r2SCAN meta-GGA predicts that LiLuHf4Zr15O39 (space group P1) has a volume of 11.8 Å3/atom. r2SCAN meta-GGA predicts that hexagonal La5Ge3 (lanthanum germanide) (space group P6_3/mcm, No. 193) has a volume of 30.7 Å3/atom. MACE-MPA-0 (machine-learned potential) predicts that rock-salt magnesium telluride has a volume of 26.8 Å3/atom. Measurements on MgTe (P63mc) find a volume of 33.00 Å³/atom (diffraction). r²SCAN+rVV10 predicts that monoclinic NaPu5Br12 (sodium plutonium bromide) (space group C2/m, No. 12) has a volume of 33.7 Å3/atom.